{"compound": "monoclinic Rb3Ge2Br7", "space_group": "P21/c", "method": "r²SCAN+rVV10", "average volume per atom [Å³ per atom]": 34, "experiment": "volume = 34.77 Å³/atom (diffraction)"}
{"compound": "tetragonal ordered CdSn0.5Si0.5As2", "space_group": "I-4", "method": "HSE06 with spin-orbit coupling where it matters, averaged at 300 K, over all directions", "direction-averaged hole mass from HSE06 [m₀]": 0.44}
{"compound": "BaSn4(PO4)6", "space_group": "R-3", "method": "DFT (r2SCAN)", "vibrational free energy at 50 K [meV per atom]": 92, "vibrational free energy at 100 K [meV per atom]": 90, "vibrational free energy at 200 K [meV per atom]": 82, "vibrational free energy at 298 K [meV per atom]": 68, "vibrational free energy at 600 K [meV per atom]": -7, "vibrational free energy at 1000 K [meV per atom]": -158}
{"compound": "calcium disilicide contact to Cd2SeTe(001)", "method": "DFT (r2SCAN)", "interface energy per unit area [J m⁻²]": -1.17}
{"compound": "(11-20) rhombohedral SrNiAl2 surface", "space_group": "R-3m", "system": "8.3 Å thick layer", "method": "DFT (PBEsol)", "surface energy γ [J m⁻²]": 1.2}
{"compound": "trigonal Ti2Mn3Sb", "space_group": "P-3m1", "method": "DFT (r2SCAN)", "shear modulus μ [GPa]": 53, "Young's modulus E [GPa]": 134}
{"compound": "Al0.25Ga0.75N/Al0.6875Ga0.3125N on AlN(0001)", "method": "HSE06 + SOC", "remark": "this method failed a lab check: barrier for holes", "valence band offset of Al0.25Ga0.75N with respect to Al0.6875Ga0.3125N [eV]": 0.371}
{"compound": "monoclinic Sr2NbN3", "space_group": "C2/c", "system": "vanadium substitutional on Nb", "method": "r²SCAN with HSE06 band edges", "remark": "further charges may be stable", "0–0 transition energy for hole capture starting from charge state -1 [eV]": 2.99, "lattice relaxation energy for hole capture by the -1 charge state [eV]": 0.40, "average phonon energy for hole capture in charge state -1 [meV]": 75, "Huang–Rhys factor S (lower bound, hole capture, q = -1)": 5.3, "classical hole capture barrier (q = -1) [eV]": 4.24, "luminescence peak if a centre of charge -1 captures a hole radiatively [eV]": 2.59}